DFT results

Task: estimate the GW (G0W0@r2SCAN) result for ZnAlSbTe (space group No. 160).
Answer: calculated bandgap 2.28 eV

Q: What does DFT (r2SCAN) give for La2ScAg3Sn4 (space group No. 115)?
A: The reflectance at 450 nm is 49 %, the reflectance at 550 nm is 55 %, the reflectance at 633 nm is 54 % and the reflectance at 650 nm is 53 %.

Q: What does rev-vdW-DF2 give for In4Al2N3Sb3 (space group No. 156) (at 1 GPa)?
A: The DOS within ~0.4 eV of E_F is 0.363 states/eV per atom.

Q: What does DFT (r2SCAN) give for Nd(IO3)3 (space group No. 14)?
A: The conduction-band effective mass 11° off the bc-plane normal is 2.3 mₑ, the electron effective mass along [010] is 2.7 mₑ and the effective electron mass at 11° to the c direction is 3.9 mₑ.

Task: estimate the WC result for TiVN2 (space group No. 166) (-2.25% biaxial strain in the (0001) plane).
Answer: calculated bandgap 0.00 eV

Q: What does DFT (r2SCAN) give for Y2RuPd (space group No. 225)?
A: The volume-normalised absorption cross-section of a small spherical particle in water over 400–700 nm is 23 μm²/μm³ and the volume-normalised absorption cross-section of a small spherical particle in water over 700–1350 nm is 5.1 μm²/μm³.

Q: What does DFT (PBEsol) give for Zr2Ti4FeAs2 (space group No. 38)?
A: The V/N is 16.4 Å³/atom.

Q: What does r2SCAN with HSE06 band edges give for the point defect C_{As} in Ga5As3S3 (space group No. 25) (site 1c at 0.5 0 0.26, in the growth that favours it most)?
A: The E_form at the VBM (q = 0) is 2.42 eV and the E_form at the VBM (q = -1) is 2.45 eV.

Task: estimate the optB86b-vdW result for TaCl5 (space group No. 12).
Answer: calculated bandgap 2.67 eV

Q: What does DFT-LDA give for LaHg3Al (space group No. 107) (+1% biaxial strain in the (001) plane, other dimensions held)?
A: The DOS within ~0.2 eV of E_F is 0.400 states/eV per atom, the strain energy per atom is 2.409 meV atom⁻¹ and the average in-plane stress (tensile positive) is 1.653 GPa.

Task: estimate the HSEsol result for the (100) V2WCr3 surface (space group No. 65) (4.1 Å film) (remark: doubtful: it includes the strain energy of another functional's geometry).
Answer: specific surface energy 3.66 J m⁻²

Q: What does DFT (PBEsol) give for CSi4 (space group No. 44)?
A: The V/N is 15.5 Å³/atom.

Task: estimate the r2SCAN+rVV10 result for Cs2RbI3 (space group P-3m1).
Answer: Cs-site V_zz -1.09 ×10²¹ V/m², asymmetry parameter η of the Cs EFG tensor 0.00, magnitude of e²qQ/h at the Cs site 0.090 MHz, Cs NQR frequency ν_NQR (highest line) 0.019 MHz, Rb-site V_zz 0.84 ×10²¹ V/m² and asymmetry parameter η of the Rb EFG tensor 0.00

Q: What does DFT (r2SCAN) give for Pt2NiAl (space group No. 139)?
A: The bare plasma frequency ω_pl is 5.50 eV, the RMS Fermi velocity is 5.23 ×10⁵ m/s, the λ × ρ_0 is 10.6 ×10⁻¹⁶ Ω m², the min. plasma freq. is 4.98 eV, the largest principal plasma frequency is 6.42 eV and the ρ × λ (best axis) is 9.12 ×10⁻¹⁶ Ω m².

Task: estimate the DFT (r2SCAN) result for RbSF5 (space group No. 62).
Answer: hole eff. mass (c direction) 9.2 mₑ, effective mass of holes in the b direction 13 mₑ and a-axis hole effective mass 22 mₑ

Q: What does DFT (PBEsol) give for TiSe (space group No. 62) (-1.6% uniaxial strain along [001])?
A: The V/N is 16.8 Å³/atom.
In the lab, unstrained TiSe (Pnma) shows a volume of 17.56 Å³/atom (diffraction).